First-principles data

Crystal  Symmetry  System  observed  Theory  Remark  Result
SnAu2BaS4  C2221, no. 20  Au vacancy (V_Au), growth conditions giving the lowest defect formation energy  -  r2SCAN+rVV10 with HSE06 band edges  further charges may be stable  defect formation energy at the valence band maximum (q = 0) 0.73 eV; defect formation energy at the valence band maximum (q = -1) 1.04 eV
Sr3CoNbO7  I41cd  -  -  r2SCAN+U  -  E_hull 32 meV per atom; mass density 5.40 g/cc
PdIrTeO6  P-31c  neutral O vacancy, O-rich  -  r2SCAN meta-GGA  -  energy of formation with atoms fixed at their unrelaxed positions 3.05 eV; Δμ_tot 0.0 μ_B
Sc2S3  R-3c, no. 167  -  -  r2SCAN meta-GGA  -  m* of holes parallel to the (001) plane 0.90 m_e; hole effective mass along c 0.51 m_e
GaCo3Ge2  P6/mmm, no. 191  -  -  r2SCAN meta-GGA  -  maximum local magnetic moment 0.92 μ_B; spontaneous magnetization 0.00 T; absolute DOS spin polarization at EF 0.00 %; energetic preference for ferromagnetism over the lowest-lying alternative ordering -18 meV per magnetic atom
GaIn5As3PSb2  P1, no. 1  -1.2% equibiaxial strain in (010)  -  DFT (PBEsol)  -  V/N 28.4 Å3/atom
calcite-type ScBO3  -  -  -  r2SCAN + spin-orbit coupling  -  valence-band spin splitting 0.00 meV; k-linear spin-splitting coefficient of the valence band 0.00 eV Å; spin splitting of the conduction band 0.00 meV; coefficient α of the linear-in-k spin splitting in the conduction band 0.00 eV Å
UCs2I4Cl2  C2/m, no. 12  -  -  r2SCAN+U  -  effective electron mass in the a direction 8.8 m_e; me* along b 18 m_e
Sn2Cu2Ca  I4/mmm, no. 139  -  -  HSEsol+SOC  doubtful: it includes the strain energy of another functional's geometry  total-energy difference E − E_C2/m 41.78 meV per atom
TiAu2  I4/mmm  -  volume = 16.74 Å³/atom (diffraction)  HSE06 hybrid DFT  -  V/N 17.0 Å3/atom
TiCo6Si4  P-6m2, no. 187  at a pressure of 2 GPa  -  DFT (PBEsol)  -  DOS within ~0.4 eV of EF 0.750 states/eV per atom
Zn6HfY2  P6/mmm, no. 191  -  -  r2SCAN meta-GGA  -  imaginary part of the interband dielectric function at 0.5 eV 65; imaginary part of the interband dielectric function at 0.75 eV 34; imaginary part of the interband dielectric function at 1 eV 20; imaginary part of the interband dielectric function at 1.25 eV 23; imaginary part of the interband dielectric function at 1.5 eV 23; imaginary part of the interband dielectric function at 2 eV 12
Cd2Si2AsP3  C2, no. 5  -  -  r2SCAN meta-GGA  -  static k value 12.5
Pd5SnSi  P4/mmm  -  -  r2SCAN meta-GGA  -  real permittivity ε′ at 633 nm -7.7; imaginary part of the relative permittivity at 633 nm 20
CrCo4  I4/m  (001) surface, 5.2 Å film  -  PBEsol+DMFT  -  maximum dynamically screened moment of a d shell in the paramagnetic state 3.625 μ_B; maximum short-time (τ = 0) d-shell moment 3.875 μ_B
ZnSrSb2  P4/nmm, no. 129  -  -  r2SCAN+rVV10  -  lightness in the CIE L*a*b* color space 62; a* 4; CIE b* -18; chroma C* 19
BeSiS3  C2221, no. 20  (110) surface plane  -  r2SCAN meta-GGA  -  surface energy 0.29 J/m2
Al5As3Se3  Pmm2  at 0.5 GPa  -  HSE06 hybrid DFT  doubtful  electron band mass 0.33 m_e
BaCr2PaO8  P-1  -  -  r2SCAN+U  -  total spin moment (SOC included) 3.00 μB per formula unit
Na4TeO5  P-1, no. 2  -  -  r2SCAN meta-GGA  -  VB1–VB2 splitting 0.00 eV
Na3NiCO7P  P21/m, no. 11  calculated at 300 K  -  r2SCAN+U  -  a-axis phonon thermal conductivity κph 1.9 W/m·K; lattice thermal conductivity along the c axis 1.8 W/m·K
Al3RhSc2  P63/mmc, no. 194  -  -  r2SCAN meta-GGA  -  magnetic moment 0.06 μB/atom
CoMn2B2  Cmmm, no. 65  -  -  r2SCAN meta-GGA  -  unsigned quadrupole coupling constant (QCC) of Co 21.7 MHz; highest-frequency Co NQR line 4.63 MHz; EFG Vzz (B) 0.25 ×10²¹ V/m²; electric field gradient asymmetry η at the boron nucleus 0.61; unsigned quadrupole coupling constant (QCC) of B 0.244 MHz; highest-frequency B NQR line 0.129 MHz
TaLaN2S  P4mm, no. 99  -  -  DFT (PBEsol)  -  lowest Γ-point phonon frequency excluding acoustic modes (imaginary reported as negative) 119.6 cm-1
MoCa3O6  R-3, no. 148  electrons  -  r2SCAN + spin-orbit coupling  -  thermoelectric power (TEP) at room temperature with doping of 1e+18 per cubic centimetre -685 μV/K; thermoelectric power (TEP) at room temperature with doping of 1e+19 per cubic centimetre -486 μV/K; thermoelectric power (TEP) at room temperature with doping of 1e+20 per cubic centimetre -290 μV/K; thermoelectric power (TEP) at room temperature with doping of 1e+21 per cubic centimetre -108 μV/K
BiLi  Fm-3m, no. 225  -  -  r2SCAN+rVV10  -  enthalpy of formation -0.06 eV/atom
BaSc2Sn3  C2/m  -  -  r2SCAN meta-GGA  -  V/N 31.4 Å3/atom
spinel In2MgS4  -  In antisite on the S site (In_S)  -  r2SCAN with HSE06 band edges  -  number of unpaired electrons (q = +3) 0.00; number of unpaired electrons (q = +1) 0.00; number of unpaired electrons (q = -2) 1
V4InGaC2  P-6m2  -  -  WC  -  V/N 12.3 Å3/atom
C6F15P  R-3, no. 148  -  volume = 12.85 Å³/atom (100 K, diffraction)  MACE-MPA-0+D3(BJ) (machine-learned potential)  -  V/N 13.8 Å3/atom
Pt4S5Te3  Pm, no. 6  +4.5% shear, axes [100] and [010]  -  rev-vdW-DF2  -  DOS within ~0.4 eV of EF 0.314 states/eV per atom; energy relative to the unstrained structure 7.562 meV per atom; σ_shear 2.596 GPa
SrBa2Si6O12N2  P-3, no. 147  calculated at 600 K  -  r2SCAN meta-GGA  -  percentage ratio of third-order to harmonic forces under classical thermal sampling 19; four-phonon scattering as a percentage of all scattering of heat-carrying phonons 14; wave-like tunneling share of κL in percent 33